- melt-quenched amorphous La0.49Ti0.23Zr0.16Hf0.12O1.755: r2SCAN+rVV10 (remark: a learned potential made the glass) Cahill–Pohl κ_min at room temperature 0.86 W/(m·K), Cahill-Pohl minimum thermal conductivity at high temperature 0.96 W/(m·K), longitudinal sound velocity 5.06 km s⁻¹, v_T 2.54 km s⁻¹
- tetragonal ordered MnRh2Sn0.5Ge0.5 (No. 123): r²SCAN formation energy -0.58 eV per atom
- monoclinic gold monoselenide (No. 12): revTPSS unit-cell parameter a 8.625 Å, lattice parameter b 3.700 Å, lattice constant c 6.093 Å, β angle 106.57 °; vs experiment: a = 8.355, b = 3.663, c = 6.262 Å (X-ray diffraction, on the paper's own axes)
- rhombohedral Ni7Ca2 (No. 166): r²SCAN crystal density 6.51 g/cm3, E_hull (compound itself excluded from the hull) -3 meV/atom, energy of cohesion 4.19 eV per atom, total DOS at the Fermi energy 0.72 per eV per atom
- tetragonal Mn2VNb3 (No. 123): r²SCAN formation energy 0.03 eV per atom
- trigonal promethium sesquioxide (No. 164), absolute temperature 600 K: r²SCAN cubic anharmonicity of the forces at classical thermal amplitudes as a percentage of the harmonic term 22, percentage contribution of four-phonon processes to the scattering of heat-carrying phonons 22, percent of lattice heat conduction due to interband phonon tunneling 15
- rhombohedral ZnRhCaSr (No. 160): r2SCAN+rVV10 average Bader volume per Sr atom 29.9 Å³, average Bader volume per Ca atom 29.4 Å³, average Bader volume per Rh atom 36.8 Å³, average Bader volume per Zn atom 22.5 Å³
- LaNdZr2O7 (Imma): r²SCAN formation energy -3.77 eV per atom